Q: What does r2SCAN+U give for PaMnRa$_{2}$O$_{6}$ in I4/mmm, No. 139?
A: The antiferromagnetic ordering temperature is 2.5 K, the T$_{MFA}$ is 10 K and the Weiss temperature θ$_{W}$ is -21 K.

Q: What does r2SCAN+rVV10 give for AgMnI$_{4}$O$_{12}$ in P$\bar{1}$, No. 2?
A: The antiferromagnetic ordering temperature is 2.5 K, the T$_{MFA}$ is 11 K, the Weiss temperature θ$_{W}$ is -9.3 K, the magnon energy bandwidth is 1.3 meV, the maximum magnon velocity is 0.89 km s⁻¹ and the lowest spin-wave speed c$_{min}$ is 0.18 km s⁻¹.

Task: estimate the r2SCAN+U result for NiGeO$_{3}$ in R$\bar{3}$, No. 148.
Answer: antiferromagnetic ordering temperature 18 K, T$_{MFA}$ 27 K, Weiss temperature θ$_{W}$ 7.1 K, magnon energy bandwidth 11 meV, maximum magnon velocity 1.8 km s⁻¹ and lowest spin-wave speed c$_{min}$ 1.1 km s⁻¹

Task: estimate the DFT (r2SCAN) result for TaPdBa$_{4}$O$_{8}$ in Cmmm, No. 65.
Answer: antiferromagnetic ordering temperature 50 K, T$_{MFA}$ 103 K, Weiss temperature θ$_{W}$ -98 K and magnon energy bandwidth 64 meV

Q: What does r2SCAN+U give for layered MnLi$_{2}$O$_{3}$?
A: The antiferromagnetic ordering temperature is 23 K, the T$_{MFA}$ is 37 K, the Weiss temperature θ$_{W}$ is 34 K, the magnon energy bandwidth is 9.6 meV, the maximum magnon velocity is 0.60 km s⁻¹ and the lowest spin-wave speed c$_{min}$ is 0.21 km s⁻¹.
In experiments on it, the Néel temperature is 36.5 K (roughly, by magnetisation, on a single crystal) and the Curie-Weiss temperature is -44 K (from the magnetic susceptibility, on a polycrystal).

Q: What does DFT (r2SCAN) give for VTiO$_{3}$ in R3c, No. 161?
A: The antiferromagnetic ordering temperature is 210 K, the T$_{MFA}$ is 300 K, the Weiss temperature θ$_{W}$ is -314 K, the magnon energy bandwidth is 60 meV and the maximum magnon velocity is 19 km s⁻¹.

Q: What does r2SCAN+U give for BiMnVO5 in P-1?
A: The antiferromagnetic ordering temperature is 34 K, the T$_{MFA}$ is 67 K, the Weiss temperature θ$_{W}$ is -18 K, the magnon energy bandwidth is 9.4 meV, the maximum magnon velocity is 2.6 km s⁻¹ and the lowest spin-wave speed c$_{min}$ is 0.45 km s⁻¹.
Measurements on BiMnVO5 (P-1) find a Néel temperature of 11.5 K (roughly, by magnetic susceptibility and heat capacity).

Task: estimate the r2SCAN+U result for Ca2FeTeO6 in P-1.
Answer: antiferromagnetic ordering temperature 40 K, T$_{MFA}$ 52 K, Weiss temperature θ$_{W}$ -46 K, magnon energy bandwidth 7.1 meV, maximum magnon velocity 4.1 km s⁻¹ and lowest spin-wave speed c$_{min}$ 2.6 km s⁻¹

Q: What does DFT (r2SCAN) give for MoSr$_{2}$O$_{4}$ in Immm, No. 71?
A: The antiferromagnetic ordering temperature is 355 K, the T$_{MFA}$ is 782 K, the magnon energy bandwidth is 338 meV and the maximum magnon velocity is 89 km s⁻¹.

Task: estimate the DFT (r2SCAN) result for gadolinium hafnate in C2/m, No. 12.
Answer: antiferromagnetic ordering temperature 4.3 K, T$_{MFA}$ 9.9 K, Weiss temperature θ$_{W}$ -9.8 K, magnon energy bandwidth 0.73 meV, maximum magnon velocity 0.34 km s⁻¹ and lowest spin-wave speed c$_{min}$ 0.06 km s⁻¹

Task: estimate the DFT (r2SCAN) result for Gd3BS6 in Cmc21.
Answer: antiferromagnetic ordering temperature 3.0 K, T$_{MFA}$ 5.2 K and Weiss temperature θ$_{W}$ -6.0 K

Q: What does r2SCAN+U give for Cu3CdTi4O12 in Im-3?
A: The antiferromagnetic ordering temperature is 15 K, the T$_{MFA}$ is 18 K, the Weiss temperature θ$_{W}$ is -7.1 K, the magnon energy bandwidth is 14 meV and the maximum magnon velocity is 4.1 km s⁻¹.

Task: estimate the r2SCAN+U+rVV10 result for MnBiLiBr$_{6}$ in P$\bar{3}$1c, No. 163.
Answer: antiferromagnetic ordering temperature 2.3 K, T$_{MFA}$ 3.3 K, Weiss temperature θ$_{W}$ -4.0 K, magnon energy bandwidth 0.38 meV, maximum magnon velocity 0.35 km s⁻¹ and lowest spin-wave speed c$_{min}$ 0.14 km s⁻¹

Q: What does r2SCAN+U+rVV10 give for TiTl$_{2}$NaCl$_{6}$ in P$\bar{1}$, No. 2?
A: The antiferromagnetic ordering temperature is 1.0 K, the T$_{MFA}$ is 1.3 K, the Weiss temperature θ$_{W}$ is -1.5 K, the magnon energy bandwidth is 0.73 meV, the maximum magnon velocity is 0.58 km s⁻¹ and the lowest spin-wave speed c$_{min}$ is 0.34 km s⁻¹.

Q: What does r2SCAN+U give for NiBa$_{2}$F$_{6}$ in I4/mmm, No. 139?
A: The antiferromagnetic ordering temperature is 76 K, the T$_{MFA}$ is 187 K, the Weiss temperature θ$_{W}$ is -193 K, the magnon energy bandwidth is 48 meV and the maximum magnon velocity is 21 km s⁻¹.
Experimentally, it has a Néel temperature of 93 K.

Task: estimate the r2SCAN+U result for SrMnGe2O6 in C2/c.
Answer: antiferromagnetic ordering temperature 12 K, T$_{MFA}$ 17 K, Weiss temperature θ$_{W}$ -19 K, magnon energy bandwidth 1.9 meV, maximum magnon velocity 1.4 km s⁻¹ and lowest spin-wave speed c$_{min}$ 0.41 km s⁻¹

Task: estimate the r2SCAN+U result for TiFeF$_{6}$ in Immm, No. 71.
Answer: antiferromagnetic ordering temperature 3.3 K, T$_{MFA}$ 6.6 K and Weiss temperature θ$_{W}$ -7.2 K

Q: What does r2SCAN+rVV10 give for Au3Sb2F18 in P21/c?
A: The antiferromagnetic ordering temperature is 9.1 K, the T$_{MFA}$ is 22 K, the Weiss temperature θ$_{W}$ is -22 K, the magnon energy bandwidth is 11 meV and the maximum magnon velocity is 8.4 km s⁻¹.

Q: What does r2SCAN+U give for copper tungstate in P2$_{1}$/c, No. 14?
A: The antiferromagnetic ordering temperature is 37 K, the T$_{MFA}$ is 54 K, the Weiss temperature θ$_{W}$ is -40 K, the magnon energy bandwidth is 31 meV, the maximum magnon velocity is 19 km s⁻¹ and the lowest spin-wave speed c$_{min}$ is 9.7 km s⁻¹.
Measurements on CuWO4 (P-1) find a Néel temperature of 23 K.

Q: What does r2SCAN+U give for CrVO3 in R-3?
A: The antiferromagnetic ordering temperature is 143 K, the T$_{MFA}$ is 216 K, the Weiss temperature θ$_{W}$ is -48 K, the magnon energy bandwidth is 58 meV, the maximum magnon velocity is 7.1 km s⁻¹ and the lowest spin-wave speed c$_{min}$ is 4.4 km s⁻¹.
Measurements on CrVO3 (phase not stated) find a Néel temperature of 163 K (approximate).

Task: estimate the DFT (r2SCAN) result for scheelite-type CsRuO4 in I4_1/a.
Answer: antiferromagnetic ordering temperature 3.4 K, T$_{MFA}$ 6.7 K and Weiss temperature θ$_{W}$ -5.8 K

Task: estimate the DFT (r2SCAN) result for GaCrV in P3m1, No. 156 (remark: The state that began with all its spins parallel has lost its moments, and lies 63 meV per spin above this order in r2SCAN, which is far less than parallel spins do in the model. So its spins don't follow the model, and none of these values can be relied on).
Answer: antiferromagnetic ordering temperature 1580 K, T$_{MFA}$ 2390 K, Weiss temperature θ$_{W}$ -3990 K, magnon energy bandwidth 755 meV and maximum magnon velocity 200 km s⁻¹

Q: What does r2SCAN+U+rVV10 give for Tl3Fe2Cl9 in P-3m1?
A: The antiferromagnetic ordering temperature is 139 K, the T$_{MFA}$ is 288 K, the Weiss temperature θ$_{W}$ is -371 K, the magnon energy bandwidth is 28 meV, the maximum magnon velocity is 11 km s⁻¹ and the lowest spin-wave speed c$_{min}$ is 9.0 km s⁻¹.

Q: What does r2SCAN+U give for MoSnInO$_{6}$ in P4$_{2}$nm, No. 102?
A: The antiferromagnetic ordering temperature is 29 K, the T$_{MFA}$ is 38 K, the Weiss temperature θ$_{W}$ is -38 K, the magnon energy bandwidth is 20 meV, the maximum magnon velocity is 14 km s⁻¹ and the lowest spin-wave speed c$_{min}$ is 7.0 km s⁻¹.

Q: What does DFT (r2SCAN) give for VAl$_{2}$S$_{4}$ in C2/m, No. 12?
A: The antiferromagnetic ordering temperature is 105 K, the T$_{MFA}$ is 360 K and the Weiss temperature θ$_{W}$ is -339 K.

Task: estimate the r2SCAN+U+rVV10 result for Rb2LiVI6 in C2/m.
Answer: antiferromagnetic ordering temperature 2.2 K, T$_{MFA}$ 3.4 K, Weiss temperature θ$_{W}$ 0.70 K, magnon energy bandwidth 1.9 meV, maximum magnon velocity 0.57 km s⁻¹ and lowest spin-wave speed c$_{min}$ 0.10 km s⁻¹

Q: What does r2SCAN+U give for CrIn$_{2}$MnO$_{6}$ in P1, No. 1?
A: The antiferromagnetic ordering temperature is 69 K, the T$_{MFA}$ is 106 K, the Weiss temperature θ$_{W}$ is 79 K, the magnon energy bandwidth is 31 meV, the maximum magnon velocity is 2.0 km s⁻¹ and the lowest spin-wave speed c$_{min}$ is 1.1 km s⁻¹.

Task: estimate the r2SCAN+U result for Cu$_{3}$Ga$_{2}$Se$_{6}$O$_{18}$ in P2$_{1}$/c, No. 14.
Answer: antiferromagnetic ordering temperature 29 K, T$_{MFA}$ 83 K, Weiss temperature θ$_{W}$ -40 K, magnon energy bandwidth 60 meV and maximum magnon velocity 8.6 km s⁻¹

Q: What does r2SCAN+U give for FeLaPoO$_{6}$ in P$\bar{3}$1c, No. 163?
A: The antiferromagnetic ordering temperature is 3.0 K, the T$_{MFA}$ is 5.0 K, the Weiss temperature θ$_{W}$ is -11 K, the magnon energy bandwidth is 0.80 meV, the maximum magnon velocity is 0.54 km s⁻¹ and the lowest spin-wave speed c$_{min}$ is 0.22 km s⁻¹.

Task: estimate the DFT (r2SCAN) result for RuNiBaO$_{6}$ in C2, No. 5.
Answer: antiferromagnetic ordering temperature 99 K, T$_{MFA}$ 212 K, Weiss temperature θ$_{W}$ -130 K, magnon energy bandwidth 161 meV, maximum magnon velocity 38 km s⁻¹ and lowest spin-wave speed c$_{min}$ 14 km s⁻¹

Task: estimate the DFT (r2SCAN) result for Nb$_{2}$CuLaO$_{7}$Br in P4/mmm, No. 123.
Answer: antiferromagnetic ordering temperature 25 K, T$_{MFA}$ 62 K, Weiss temperature θ$_{W}$ -108 K, magnon energy bandwidth 40 meV and maximum magnon velocity 22 km s⁻¹
As measured, it has a Néel temperature of 32 K. As measured, Nb2CuLaO7Br (phase not stated) has a Curie-Weiss temperature of -5.1 K (Curie-Weiss fit).

Task: estimate the r2SCAN+U result for AgNiF6 in P21/c.
Answer: antiferromagnetic ordering temperature 294 K, T$_{MFA}$ 406 K, Weiss temperature θ$_{W}$ -135 K, magnon energy bandwidth 181 meV, maximum magnon velocity 53 km s⁻¹ and lowest spin-wave speed c$_{min}$ 36 km s⁻¹